Within HSE06, C7H5CuN4S (space group P21/c) is found to have a calculated minimum vertical gap between the valence and conduction bands of 2.56 eV and a calculated Eg (with SOC) of 2.50 eV.
bismuth titanate (space group Aea2) was studied in HSE06, where its calculated minimum vertical gap between the valence and conduction bands equals 4.10 eV, its density equals 7.90 g cm⁻³ and its E_compound − E_competing phases equals 2 meV atom⁻¹. When it is measured, the density is 7.85 g/cm³ (orthorhombic).
Ta3V7O25 (space group P4/n) was studied in r2SCAN, where its calculated minimum vertical gap between the valence and conduction bands equals 1.21 eV.
Within r2SCAN+rVV10, C4H5N3O4S (space group P21/c) is found to have a calculated minimum vertical gap between the valence and conduction bands of 3.14 eV.
PbMgCr2O8 (space group P-3m1) was studied in HSE06, where its calculated minimum vertical gap between the valence and conduction bands equals 3.64 eV, its calculated Eg (with SOC) equals 3.43 eV and its calculated lowest direct bandgap including spin-orbit interaction equals 3.46 eV.
Within HSE06+D3, CdIn2GeN4 (space group Pmn21) is found to have a calculated minimum vertical gap between the valence and conduction bands of 1.56 eV, a density of 7.03 g cm⁻³ and an E_compound − E_competing phases of 17 meV atom⁻¹.
Within HSE06, Sr3Ti2MoO9 (space group C2/m) is found to have a calculated minimum vertical gap between the valence and conduction bands of 0.68 eV.
LiLaSbH (space group P4/nmm) was studied in HSE06, where its calculated minimum vertical gap between the valence and conduction bands equals 0.43 eV, its calculated Eg (with SOC) equals 0.31 eV and its calculated lowest direct bandgap including spin-orbit interaction equals 0.36 eV.
Within HSE06, Eu(OH)Br (space group C2/m) is found to have a calculated minimum vertical gap between the valence and conduction bands of 2.40 eV.
KBi2CuS4 (space group Cmc21) was studied in HSE06, where its calculated minimum vertical gap between the valence and conduction bands equals 1.50 eV, its calculated Eg (with SOC) equals 0.77 eV and its calculated lowest direct bandgap including spin-orbit interaction equals 0.77 eV.
chalcopyrite copper gallium telluride (space group I-42d) was studied in HSE06, where its calculated minimum vertical gap between the valence and conduction bands equals 1.32 eV and its calculated Eg (with SOC) equals 1.07 eV. Measurements on CuGaTe2 (I-42d) find a band gap of 1.24 eV (at about 300 K) and a band gap of 1.24 eV (chalcopyrite).
Within r2SCAN+rVV10, SrYAgSe3 (space group P21/m) is found to have a calculated minimum vertical gap between the valence and conduction bands of 1.27 eV.
Within HSE06, Bi3Al5O12 (space group Ia-3d) is found to have a calculated minimum vertical gap between the valence and conduction bands of 4.59 eV.
LiNdP4O12 (space group C2/c) was studied in HSE06 (remark: 4f levels left out), where its calculated minimum vertical gap between the valence and conduction bands equals 8.12 eV.
Within HSE06, Li3PmTm2Te6 (space group C2/m) (remark: 4f levels left out) is found to have a calculated minimum vertical gap between the valence and conduction bands of 2.21 eV, a calculated Eg (with SOC) of 1.25 eV and a calculated lowest direct bandgap including spin-orbit interaction of 2.09 eV.
RaY2F8 (space group C2/m) was studied in HSE06, where its calculated minimum vertical gap between the valence and conduction bands equals 9.46 eV, its calculated Eg (with SOC) equals 9.36 eV and its calculated lowest direct bandgap including spin-orbit interaction equals 9.45 eV.
C8H7F3O6PbS (space group P-1) was studied in HSE06, where its calculated minimum vertical gap between the valence and conduction bands equals 3.35 eV, its calculated Eg (with SOC) equals 3.27 eV and its calculated lowest direct bandgap including spin-orbit interaction equals 3.33 eV.
Mg3MoO6 (space group R3) was studied in HSE06, where its calculated minimum vertical gap between the valence and conduction bands equals 4.16 eV, its calculated Eg (with SOC) equals 3.97 eV, its density equals 4.21 g cm⁻³ and its E_compound − E_competing phases equals 64 meV atom⁻¹.
Within HSE06, ordered Sr2Ge0.5Si0.5 (space group R-3m) is found to have a calculated minimum vertical gap between the valence and conduction bands of 0.76 eV and a calculated Eg (with SOC) of 0.76 eV.
Within r2SCAN, Cu2GaAlSe4 (space group P2221) is found to have a calculated minimum vertical gap between the valence and conduction bands of 0.95 eV.
Within HSE06, lithium tartrate (space group Cc) is found to have a calculated minimum vertical gap between the valence and conduction bands of 6.30 eV and a calculated Eg (with SOC) of 6.24 eV.
calcium tungsten oxide (space group P21/c) was studied in HSE06, where its calculated minimum vertical gap between the valence and conduction bands equals 2.54 eV, its calculated Eg (with SOC) equals 2.53 eV and its calculated lowest direct bandgap including spin-orbit interaction equals 2.53 eV.
Within r2SCAN, RbBiZnF6 (space group P-31c) is found to have a calculated minimum vertical gap between the valence and conduction bands of 5.23 eV and a calculated Eg (with SOC) of 4.39 eV.
Within r2SCAN, KHgScF6 (space group P-31c) is found to have a calculated minimum vertical gap between the valence and conduction bands of 3.98 eV and a calculated Eg (with SOC) of 3.83 eV.
Na2PaSnTe4 (space group P2/m) was studied in HSE06, where its calculated minimum vertical gap between the valence and conduction bands equals 1.17 eV.
Within HSE06, C24H20N6O2 (space group P-1) is found to have a calculated minimum vertical gap between the valence and conduction bands of 2.75 eV and a calculated Eg (with SOC) of 2.74 eV.
Within HSE06, potassium hexachlorotechnetate (space group Fm-3m) is found to have a calculated minimum vertical gap between the valence and conduction bands of 3.25 eV.
Within HSE06, Ba3SrTa2O9 (space group P-3m1) is found to have a calculated minimum vertical gap between the valence and conduction bands of 5.12 eV, a calculated Eg (with SOC) of 4.96 eV, a density of 7.15 g cm⁻³ and an E_compound − E_competing phases of 14 meV atom⁻¹.
Within HSE06+D3, CdAl2Te4 (space group R-3m) is found to have a calculated minimum vertical gap between the valence and conduction bands of 1.30 eV, a density of 5.35 g cm⁻³ and an E_compound − E_competing phases of 97 meV atom⁻¹. As measured, CdAl2Te4 (tetragonal) has a density of 5.1 g/cm³.
chalcopyrite ZnSiP2 (space group I-42d) was studied in HSE06, where its calculated minimum vertical gap between the valence and conduction bands equals 1.98 eV. Measurements on it find a smallest direct gap of 3.03 eV (80 K, thermoreflection).
Within HSE06, LiCoRuF6 (space group P-31c) is found to have a calculated minimum vertical gap between the valence and conduction bands of 2.65 eV.
BaNb2O3(PO4)2 (space group R-3c) was studied in GW (G0W0 from r2SCAN), where its calculated minimum vertical gap between the valence and conduction bands equals 5.04 eV, its quasiparticle weight at the valence band maximum equals 0.77, its quasiparticle weight at the conduction band minimum equals 0.78, its calculated Eg (with SOC) equals 5.01 eV and its calculated lowest direct bandgap including spin-orbit interaction equals 5.01 eV. Measurements on BaNb2O3(PO4)2 (R-3m) find a band gap of 3.55 eV (powder, UV/Vis spectroscopy).